formula  symmetry  case  theory  average volume per atom [A^3/atom]  experiment
CrU₂  #191  spin-unpolarized  r2SCAN  16.4  -
ordered Si₀.₅Ge₀.₅  #164  biaxial ε_∥ = +2%, (0001) plane  PBEsol  22.0  -
Ca2NH  I41/amd  -  r2SCAN+D3  15.4  Ca2NH (Fd-3m): volume = 16.28 Å³/atom (293 K, diffraction)
alpha-CTa₂  -  -  r2SCAN  13.8  volume = 13.77 Å³/atom (293 K, diffraction)
Br₂Li₅N  #71  -  r2SCAN  17.2  -
ClPdSe  #12  -  r2SCAN+rVV10  22.2  -
N₃NbYZr  #160  -  r2SCAN+rVV10  12.2  -
In₄SmTe₅  #166  -  r2SCAN  32.6  -
ordered Mg₀.₂₅Cd₀.₇₅Te  #8  -  PBEsol  34.0  -
PtRhSi₂Y  #129  -  r2SCAN  16.7  -
Na₁₆O₇Pd  #225  -  r2SCAN  15.2  -
rock-salt CaSe  #225  -  PBE  26.4  -
CaGe₂Pd₂  #139  -  PBE  19.7  -
antifluorite Na2Se  Fm-3m  -  PBE  26.7  volume = 26.31 Å³/atom (diffraction)
ordered Ga₀.₇₅Al₀.₂₅P  #215  -  GFN1-xTB (tight binding)  22.2  -
Br₂Cl₆Ru  #2  -  r2SCAN  30.1  -